[r2SCAN] ZnGa8 (I4/mmm): computed band-gap energy = 0.00 eV
[rev-vdW-DF2] TaSe3 (P21/m), (10-2) surface: γ_surf = 0.27 J/m²
[r2SCAN+rVV10] BaPdAl (P4/nmm): mean Bader basin volume V_Bader of Ba = 34.8 Å³, mean Bader basin volume V_Bader of Pd = 37.2 Å³, mean Bader basin volume V_Bader of Al = 9.9 Å³
[r2SCAN+rVV10 with HSE06 band edges] P6/mmm TaB2(10-11) on F-43m GaP(110) (remark: this method failed a lab check: a barrier's change between two metals on one substrate): Schottky barrier height for electrons = 1.01 eV, Schottky barrier height for holes = 1.21 eV
[r2SCAN+rVV10] bcc W(110)/tetragonal Ba2ZnN2(110) (remark: this method failed a lab check: work of separation): W_sep = 2.90 J/m²
[r2SCAN+rVV10] ordered Mg0.2Hg0.8S(001) slab (I-4m2), half a plane of Hg termination above S, Hg, S, Hg, S and Mg, from the bulk band edges: surface electron affinity = 5.29 eV
[r2SCAN+U] BaMn(SO4)2 (R-3): effective valence band density of states (300 K) = 3.7e+20 per cm³, splitting between the top valence band and the next same-spin band = 0.10 eV, energy spacing ΔE between the α- and β-spin valence-band tops = 1.29 eV
[B3LYP] LiGaS2 (Pna21): computed E_g^dir = 4.30 eV [experimental value: band gap 3.93 eV (300 K, optical absorption)]
[HSE06] Na2GaPuBr6 (R3): computed E_g^dir = 2.88 eV
[r2SCAN with HSE06 band edges] Cu2AlBS4 (I-4), magnesium at the aluminum position (MgAl), in the growth that favours it most: formation energy E_f of the defect with charge 0 for a Fermi level at the top of the valence band = 1.27 eV, formation energy E_f of the defect with charge -1 for a Fermi level at the top of the valence band = 1.43 eV
[r2SCAN+U] Cu3Fe2(SeO3)6 (P2_1/c): max. atomic-sphere spin moment m_s = 4.00 μB, energy by which the best altermagnetic configuration is favored over the best non-altermagnetic one = -3.1 meV per magnetic atom
[HSEsol] Mg2Sc3Pd4, slab cut parallel to the (0001) plane, about 9 Å thick (on the ordered crystal's own axes): vacuum work function = 2.90 eV
[DD-RSH-CAM] BaMg5Bi4 (P-3m1), magnesium interstitial (Mg(i)) (remark: further charges may be stable): (2+/+) defect level above the top of the valence band = 0.53 eV, (2+/+) defect level below the bottom of the conduction band = 0.03 eV, (+/0) defect level above the top of the valence band = 0.56 eV, (+/0) defect level below the bottom of the conduction band = 0.00 eV
[r2SCAN+rVV10] cubic PbS(110)/tetragonal ScPO4(100): W_sep = 0.739 J/m², d_min (film–substrate) = 2.35 Å, interface dipole potential = -0.930 eV
[r2SCAN] Pd8AgAs2 (C2/m): ε′(633 nm) = -4.1, imaginary part of the dielectric function at 633 nm = 18
[r2SCAN+rVV10 with HSE06 band edges] molybdenum sulfide selenide (MoSeS) (P-6m2), nitrogen at the selenium position (NSe) (remark: further charges may be stable): unpaired-electron count n_unp at a net charge of 0 = 1